{"formula": "Ga2Ru2Sc", "sg": "No. 127", "xc": "r2SCAN meta-GGA", "calculated band gap [eV]": 0.0}
{"formula": "HfLu2MgO6", "sg": "No. 14", "xc": "r2SCAN meta-GGA", "high-frequency dielectric constant": 4.05, "wavenumber of the lowest optical phonon at the Γ point [cm^-1]": 69, "maximum phonon frequency ω_max at Γ (with NAC) [cm^-1]": 704}
{"formula": "Zn2TaN3", "sg": "Cmc21", "xc": "HSE06 hybrid DFT", "calculated direct gap Eg^dir [eV]": 3.67, "density ρ [g/cm³]": 7.71, "ΔE vs. competing phases [meV atom⁻¹]": -66}
{"formula": "Cd4Mg2S3Se3", "sg": "No. 156", "xc": "DFT (PBEsol)", "average electron effective mass [m_e]": 0.13}
{"formula": "Li2AtBr", "sg": "P3m1", "xc": "r2SCAN+rVV10", "electron mass m* in the basal (ab) plane [m_e]": 0.35, "electron effective mass along [001] [m_e]": 0.32}
{"formula": "Ca2Cl2O10PtTe4", "sg": "No. 2", "xc": "r2SCAN meta-GGA", "calculated band gap [eV]": 2.6}
{"formula": "SrCuBi", "sg": "P63/mmc", "case": "(11-20) surface, 6.9 Å film", "xc": "HSE06 hybrid DFT", "calculated smallest valence-to-conduction band gap at the same k-point [eV]": 0.494}
{"formula": "AgInMn2S4", "sg": "No. 121", "xc": "r2SCAN meta-GGA", "valence-band separation Ev1 − Ev2 within the VBM spin channel [eV]": 0.10}
{"formula": "AgPd", "sg": "No. 141", "xc": "r2SCAN meta-GGA", "plasma frequency [eV]": 4.79, "Fermi-surface rms average of vF [×10⁵ m/s]": 7.31, "ρ0 × λ [×10⁻¹⁶ Ω m²]": 17.5, "minimum plasma frequency [eV]": 4.62, "ωp,max [eV]": 4.87, "best-axis ρλ [×10⁻¹⁶ Ω m²]": 17.4}
{"formula": "NiPd4", "sg": "No. 71", "xc": "PBEsol+SOC", "electronic density of states near the Fermi level (within about 0.2 eV) [states/eV per atom]": 1.738, "largest on-site spin moment [μ_B]": 0.925, "maximum on-site orbital magnetic moment (absolute value) [μ_B]": 0.098}
{"formula": "Pd2Au5Ga", "sg": "Pbam", "xc": "r2SCAN meta-GGA", "plasma frequency [eV]": 5.07, "Fermi-surface rms average of vF [×10⁵ m/s]": 7.96, "ρ0 × λ [×10⁻¹⁶ Ω m²]": 16.6, "minimum plasma frequency [eV]": 4.52, "ωp,max [eV]": 5.79, "best-axis ρλ [×10⁻¹⁶ Ω m²]": 13.1}
{"formula": "ordered Ba0.5Sr0.25Ca0.25Se", "sg": "No. 10", "case": "CB electrons", "xc": "r2SCAN with spin–orbit coupling", "600 K Seebeck coefficient when doped to 1e+18 carriers per cubic centimeter [μV K⁻¹]": -585, "600 K Seebeck coefficient when doped to 1e+19 carriers per cubic centimeter [μV K⁻¹]": -388, "600 K Seebeck coefficient when doped to 1e+20 carriers per cubic centimeter [μV K⁻¹]": -200, "600 K Seebeck coefficient when doped to 1e+21 carriers per cubic centimeter [μV K⁻¹]": -64}
{"formula": "ordered PbZr0.25Ti0.75O3", "sg": "No. 107", "xc": "r2SCAN meta-GGA", "remark": "signs depend on the cell's orientation", "ionic contribution to the electro-optic coefficient r51 [pm/V]": -22.4, "ionic contribution to the electro-optic coefficient r13 [pm/V]": -5.81, "ionic contribution to the electro-optic coefficient r33 [pm/V]": -3.92}
{"formula": "In2CrBr8", "sg": "C2/m", "xc": "r2SCAN+U+rVV10", "valence-band separation Ev1 − Ev2 within the VBM spin channel [eV]": 0.83}
{"formula": "HoO8RbSe2", "sg": "No. 147", "xc": "r2SCAN meta-GGA", "per-atom electron population of the occupied Rb(4p) states": 6.0, "Rb 4p-band center vs. VBM (occupied states) [eV]": -7.77, "per-atom electron population of the occupied Ho(5d) states": 1.2, "Ho 5d-band center vs. VBM (occupied states) [eV]": -3.13, "per-atom electron population of the occupied Se(4p) states": 1.4, "Se 4p-band center vs. VBM (occupied states) [eV]": -5.04}
{"formula": "ordered In0.4Al0.6As0.6P0.4", "sg": "No. 160", "case": "+1% equibiaxial strain in (0001)", "xc": "DFT (PBEsol)", "remark": "doubtful", "mean clamped-ion dielectric constant": 10.36, "polarization-averaged long-wavelength refractive index": 3.218}
{"formula": "GeInSe3", "sg": "No. 162", "case": "H interstitial defect", "xc": "r2SCAN+rVV10, against HSE06's band edges", "ionization energy of the deepest defect level, measured from the nearer band edge [eV]": 0.24, "donor ionisation energy (EC − ED) [eV]": 0.24, "acceptor ionisation energy (EA − EV) [eV]": 1.15, "formation energy of H_i⁺ at the VBM [eV]": 0.48}
{"formula": "CaF8La2", "sg": "No. 12", "case": "temperature: 300 K", "xc": "r2SCAN meta-GGA", "100 × F_cubic/F_harmonic at classical thermal displacements": 17, "percentage share of four-phonon interactions in the scattering of heat-conducting phonons": 11, "percentage contribution of tunneling to thermal conductivity": 25}
{"formula": "tristrontium tungstate", "sg": "No. 12", "case": "+1% equibiaxial strain in (010)", "xc": "MVS", "average electron effective mass [m_e]": 1.00}
{"formula": "amorphous 58ZnO–30SiO2–12WO3 (mol%)", "xc": "r2SCAN+rVV10", "remark": "a learned potential made the glass", "electronic dielectric constant εel": 3.19, "relative permittivity εr (static)": 9.50}
{"formula": "ordered MgGe0.5Si0.5N2", "sg": "No. 31", "case": "Ge vacancy, Δμ at the growth limit of lowest defect ΔHf", "xc": "r2SCAN with HSE06 band edges", "E_form at the VBM (q = +4) [eV]": 4.29, "E_form at the VBM (q = +3) [eV]": 4.61, "E_form at the VBM (q = +2) [eV]": 5.03, "E_form at the VBM (q = +1) [eV]": 6.46, "E_form at the VBM (q = -1) [eV]": 9.57, "E_form at the VBM (q = -2) [eV]": 11.96}
{"formula": "ZnSe (110)–NbGa3 interface", "xc": "r2SCAN with HSE06 band edges", "remark": "this method failed its lab check", "electron barrier height [eV]": 0.99, "hole barrier height [eV]": 1.30}
{"formula": "P63/mmc Mo2GaC(0001) on P2/c ScTaO4(110)", "xc": "r2SCAN+rVV10 with HSE06 band edges", "remark": "this method failed a lab check: a barrier's change between two metals on one substrate", "electron barrier height [eV]": 1.79, "hole barrier height [eV]": 4.00}
{"formula": "F2Ga", "sg": "No. 15", "xc": "r2SCAN meta-GGA", "elastic stiffness constant C44 [GPa]": 47.2, "elastic stiffness constant C55 [GPa]": 24.6, "elastic stiffness constant C66 [GPa]": 26.5, "elastic stiffness constant C15 [GPa]": 8.6, "elastic stiffness constant C25 [GPa]": -1.5, "elastic stiffness constant C35 [GPa]": -12.8}
{"formula": "cadmium diiodide", "sg": "No. 166", "xc": "DFT-LDA", "atomic volume [Å³ per atom]": 34, "experiment": "CdI2 (P3m1): volume 35.45 Å³/atom (diffraction)"}
{"formula": "Ta2CoIr5", "sg": "Amm2", "xc": "r2SCAN meta-GGA", "B0 [GPa]": 320}
{"formula": "antifluorite dirhodium phosphide", "xc": "r2SCAN meta-GGA", "temperature coefficient of resistance (TCR) at 300 K [% per K]": 0.38, "specific electrical resistance at 77 K [uOhm cm]": 0.51, "ρ_wire (8 nm, 300 K, best of three axes) [uOhm cm]": 16, "current-weighted carrier mean free path ℓ (300 K) [nm]": 25, "Drude relaxation time at 300 K [fs]": 27, "electronic thermal conductivity from the Wiedemann–Franz law at 300 K [W m⁻¹ K⁻¹]": 190}
{"formula": "europium(II) tungstate", "sg": "No. 88", "xc": "r2SCAN+rVV10", "ΔHf [eV atom⁻¹]": -2.9}
{"formula": "CaMg4Ge3", "sg": "P4/mmm", "xc": "r2SCAN meta-GGA", "atomic volume [Å³ per atom]": 22}
{"formula": "ferroelectric orthorhombic hafnium(IV) oxide", "case": "substitutional Ir impurity at the Hf site", "xc": "r2SCAN with HSE06 band edges", "remark": "further charges may be stable", "zero-phonon line energy E_ZPL for capture of an electron by the defect with charge 0 [eV]": 3.46, "structural relaxation energy after a defect of charge 0 captures an electron [eV]": 0.92, "avg. phonon energy (e⁻ capture at q = 0) [meV]": 65, "lower bound on the electron–phonon coupling strength (Huang–Rhys S) for electron capture at defect charge 0": 14.1, "classical barrier for nonradiative electron capture in the 0 charge state [eV]": 1.76, "Eem (radiative e⁻ capture, initial charge 0) [eV]": 2.54}
{"formula": "CoRh6Pt2", "sg": "C2/m", "xc": "r2SCAN meta-GGA", "principal component of the electric field gradient at the cobalt site [×10²¹ V/m²]": 4.57, "ηQ(Co)": 0.35, "modulus of the cobalt nuclear quadrupole coupling e²Qq/h [MHz]": 46.5, "highest NQR transition frequency for Co [MHz]": 9.83}
{"formula": "BGaPt6Sr2", "sg": "No. 166", "xc": "r2SCAN meta-GGA", "hyperbolic spectral bandwidth Δ(ħω) [eV]": 0.00, "average interband ε₂ between 800 and 2500 nm": 23}